Calculated properties

| formula | symmetry | system | experimental value | method | remark | result |
|---|---|---|---|---|---|---|
| TiAuZn2 | P4/mmm | - | - | DFT-HSE06 | - | lowest q = 0 optical phonon frequency ν_opt (minus sign if imaginary) 94.96 cm⁻¹ |
| Y2ZnO4 | C2/m | - | - | DFT-r2SCAN | - | elastic constant C44 38.2 GPa; elastic constant C55 68.5 GPa; elastic constant C66 82.3 GPa; elastic constant C15 -41.9 GPa; elastic constant C25 -26.8 GPa; elastic constant C35 -16.3 GPa |
| Sr2Ca2P2O | I4/mmm | (103) face, terminated by half a layer of Sr2Ca over P, from the bulk band edges | - | DFT-r2SCAN | - | VBM depth below vacuum 2.0 eV |
| Ba2Si | Pnma | - | - | HSE06+SOC | - | Seebeck coefficient along c at zero doping and T = 300 K -122 μV/K; Seebeck coefficient along c at zero doping and T = 600 K -88 μV/K |
| YMo2N5 | C2/c | - | - | DFT-r2SCAN | - | V/N 16 Å³ per atom |
| amorphous SiB1.207N1.241 (density 2.561 g/cm³) | - | - | - | r2SCAN+rVV10 | a learned potential made the glass | harmonic vibrational heat capacity per unit mass at 100 K 0.222 J g⁻¹ K⁻¹; harmonic vibrational heat capacity per unit mass at 150 K 0.391 J g⁻¹ K⁻¹; harmonic vibrational heat capacity per unit mass at 200 K 0.545 J g⁻¹ K⁻¹; harmonic vibrational heat capacity per unit mass at 250 K 0.677 J g⁻¹ K⁻¹; harmonic vibrational heat capacity per unit mass at 300 K 0.791 J g⁻¹ K⁻¹; harmonic vibrational heat capacity per unit mass at 400 K 0.967 J g⁻¹ K⁻¹ |
| Ca2MgPt2Ge3 | Cm | - | - | DFT-r2SCAN | - | V/N 19 Å³ per atom |
| KBa4Bi3O | I4/mcm | - | - | r2SCAN+rVV10 | - | 298 K rms displacement ⟨u_c²⟩^(1/2) of potassium atoms 0.242 Å; 298 K rms displacement ⟨u_⊥c²⟩^(1/2) of potassium atoms 0.129 Å; 298 K rms displacement ⟨u_c²⟩^(1/2) of barium atoms 0.113 Å; 298 K rms displacement ⟨u_⊥c²⟩^(1/2) of barium atoms 0.120 Å; 298 K rms displacement ⟨u_c²⟩^(1/2) of bismuth atoms 0.124 Å; 298 K rms displacement ⟨u_⊥c²⟩^(1/2) of bismuth atoms 0.114 Å |
| AuCu3 | Pmmm | - | AuCu3 (Pm-3m): volume 13.08 Å³/atom (diffraction) | PET-OMat-S (machine-learned potential) | - | V/N 13 Å³ per atom |
| InSnSe2 | R-3m | - | - | r2SCAN+rVV10 | metallic, and in good metals electrons carry most of the heat | K/μ 3.05; longitudinal sound velocity vL 3.64 km s⁻¹; vt 1.74 km s⁻¹; Debye velocity 1.95 km s⁻¹; θD 197 K; minimum lattice thermal conductivity 0.45 W/m·K |
| Au4SnGeSb2 | Imma | ordered Imma structure with 62% unlike-atom pairs | - | DFT-r2SCAN | - | DOS within ~0.4 eV of EF 0.410 states/eV per atom |
| BaZnIn | P63/mmc | - | - | DFT-r2SCAN | - | ρλ product along the least favorable axis 56.3 ×10⁻¹⁶ Ω m² |
| PdNiCu4 | P4/mmm | - | - | SevenNet-l3i5 (machine-learned potential) | - | V/N 12 Å³ per atom |
| YCr2Al20 | Fd-3m | - | - | r2SCAN+SOC | - | mL(Cr) with spins along the a direction -0.007 Bohr magnetons |
| AgPSe3 | P21/c | - | - | r2SCAN+rVV10 | - | per-atom electron population of the occupied Ag(4d) states 9.7; normalized first moment of the occupied Ag 4d projected density of states about EF -3.95 eV; per-atom electron population of the occupied P(3p) states 3.1; per-atom electron population of the occupied Se(4p) states 4.4; normalized first moment of the occupied Se 4p projected density of states about EF -2.72 eV |
| Ta3W4 | I4/mmm | - | - | DFT-PBEsol | - | compression modulus 272 GPa |